HSE06 hybrid DFT gives Hf2N2Te (P-3m1) a calculated energy band gap of 0.0 eV.
DFT (PBE) predicts that trigonal AlCu (P3m1) has a volume per atom of 14 Å³ per atom. In experiments on AlCu (C2/m), the volume is 14.03 Å³/atom (diffraction).